First-principles data

crystal; space group; system; method; remark; result; measured
Zn₂Sr₃Ba; P4mm; -; HSE06; -; computed band gap Eg 0.00 eV; -
α-FeSO₄(110) slab; -; O termination above S and 2 O; r2SCAN+U; -; site-projected magnetic moment of the outermost Fe atoms 3.36 μB; -
Pt₄Ho₃; R3̄; -; r2SCAN; -; ρλ along the worst axis 29.2 ×10⁻¹⁶ Ω m²; -
hexagonal Mg(0001) grown on 4H SiC(0001)A; -; -; r2SCAN+rVV10; -; minimum atom–atom distance between film and substrate 2.00 Å; -
MgCa₂SbN; P4/mmm; -; r2SCAN; -; E_f -1.11 eV atom⁻¹; -
Th₂PbK₂Te₆; C2/m; -; r2SCAN+rVV10; -; "zz component of the Th electric-field-gradient tensor in its principal axis system 2.20 ×10²¹ V/m²; Th quadrupolar asymmetry parameter ηQ 0.34; magnitude of CQ(Th) 166 MHz; highest nuclear quadrupole resonance frequency of thorium 48.7 MHz"; -
PdTbSb₂; P4/nmm; gap: HSE06; an index that was given by hand; with an index that was given by hand; "best focus (BF) difference between two pitches on the photomask 8.5 nm; thickness for OD 3 at 193 nm 48 nm; dense L/S contrast of the mask 93.5 %; real part of the film's complex refractive index at 193 nm 1.57; thin-film extinction coefficient (k) at λ = 193 nm 2.27"; -
CuSe6F2; P-1; -; HSE06; -; max abs(m) in Cu atomic spheres 0.64 μB; -
Ni₃Mo; P6₃/mmc; -; r2SCAN; -; average volume per atom 11.6 Å^3/atom; Ni3Mo (Pmmn): volume 11.90 Å³/atom (diffraction)
stibnite (Sb₂S₃); -; Al_Sb, site 4c at 0.35 0.25 0.96, in the growth that favours it most; r2SCAN+rVV10 with HSE06 band edges; further charges may be stable; "formation energy in the 0 charge state with the Fermi level at the valence band maximum 0.68 eV; formation energy in the -2 charge state with the Fermi level at the valence band maximum 3.73 eV"; -
Ga2GeSe; I-42d; -; r2SCAN; -; "ordinary refractive index 3.476; refractive index for polarisation parallel to the c-axis 3.570"; -
rhombohedral IrF₃(101̄1) grown on cubic BaTe(100); -; -; r2SCAN+rVV10; -; "minimum atom–atom distance between film and substrate 2.41 Å; interface dipole barrier 3.39 eV"; -
GaAg₉S₆; P1; -; r2SCAN with spin–orbit coupling; The undoped crystal's own electrons and holes change the coefficient by 10 μV/K or more up to 10¹⁹ per cm³ at 600 K and up to 10²⁰ at 900 K, and the second set's often at heavier doping and lower temperature too. Those values, of which some even have their sign reversed, hang on the gap, and on giving electrons and holes the same relaxation time. r2SCAN usually makes a gap too narrow. HSE06 gives these bands a gap of 0.89 eV; "intrinsic S at 300 K -493 μV/K; intrinsic S at 600 K -258 μV/K; intrinsic S at 900 K -188 μV/K"; -
Ga₆Cr₂Hf₃; Pmmn; -; r2SCAN; -; "rigidity modulus 73 GPa; modulus of elasticity in tension 180 GPa"; -
face-centered cubic Al(100) grown on rhombohedral ZrCl₂(0001), fit 2; -; -; r2SCAN+rVV10; -; "minimum atom–atom distance between film and substrate 3.76 Å; interface dipole barrier 0.286 eV"; -
C; Fd3̄m; Br_C; DD-RSH-CAM; -; "acceptor ionization energy (0/-1) 4.38 eV; (0/-1) CTL below the CBM 1.19 eV"; -
Al₈AgY₂; P4/mmm; -; r2SCAN; -; "L* value 81; CIELAB a* -1; CIELAB b* -5; C*ab 5"; -
CsIr4Al3Ge; P4/nmm; -; r2SCAN; -; average volume per atom 18.4 Å^3/atom; -
CuSbOS; Pbcm; -; r2SCAN; -; energy offset between the first and second valence bands 0.00 eV; -
rock-salt BaSe; Fm-3m; -; r2SCAN+rVV10; -; average volume per atom 36.1 Å^3/atom; volume 35.94 Å³/atom (diffraction)
Pd3InAl2; P4/mmm; -; r2SCAN; -; "minimum palladium–aluminum bond distance d_min 2.60 Å; minimum palladium–indium bond distance d_min 2.89 Å"; -
Rh₂CuSe₄; Fd3̄m; 3d core orbital of selenium, reference: 2H-NbSe2, in space group 194; r2SCAN; -; "XPS binding energy referenced to EF 53.70 eV; XPS chemical shift 0.60 eV; core-level shift excluding final-state screening 0.84 eV; core-hole screening contribution to the binding energy shift -0.24 eV"; -
antifluorite Na₂Se; Fm3̄m; -; DD-r2SCANH; -; "computed largest eigenvalue gap in the neighborhood of the Fermi level 4.033 eV; computed energy separation between the highest filled and lowest empty states 4.033 eV"; -
tavorite LiNiSO₄F; -; -; r2SCAN+U; -; "average QTAIM charge of Li 0.92 e; average QTAIM charge of Ni 1.48 e; average QTAIM charge of S 4.09 e; average QTAIM charge of O -1.43 e; average QTAIM charge of F -0.79 e"; -
Al₃InAs₄; Cm; -; optB88-vdW; -; average volume per atom 25.0 Å^3/atom; -
U₂La₂Se₇; Imm2; -; r2SCAN+rVV10; -; magnetisation μ0M 0.16 T; -
TiK₄S₄; P4₂/nmc; -; r2SCAN+rVV10; -; me* 8.00 mₑ; -
Y₁₅GdO₂₄(211̄) slab; C2; 3 O termination above 3 O, 3 O, 3 O and 6 Y, from the bulk band edges; r2SCAN; -; VBM depth below vacuum 6.06 eV; -
Rh₃V₂(001) slab; Immm; 20.6 Å film; PBEsol; -; specific surface energy 2.45 J m-2; -
YLa₃O₆; Ia3̄; F_O, in the growth that favours it most; r2SCAN with HSE06 band edges; further charges may be stable; defect formation energy at mid-gap -1.51 eV; -
PtCu2AuZn4; Pmm2; -; r2SCAN; -; "real part of the relative permittivity at 633 nm -15; optical dielectric constant (imaginary part, 633 nm) 8.0"; -
LiGeTaO₅; P2₁/c; at 300 K; r2SCAN; -; "lattice thermal conductivity κL of an individual 100 nm crystallite along the a axis 5.3 W m⁻¹ K⁻¹; phonon thermal conductivity in the b direction inside one 100 nm grain 2.7 W m⁻¹ K⁻¹; intragrain lattice thermal conductivity along c for a grain size of 100 nm 5.1 W m⁻¹ K⁻¹"; -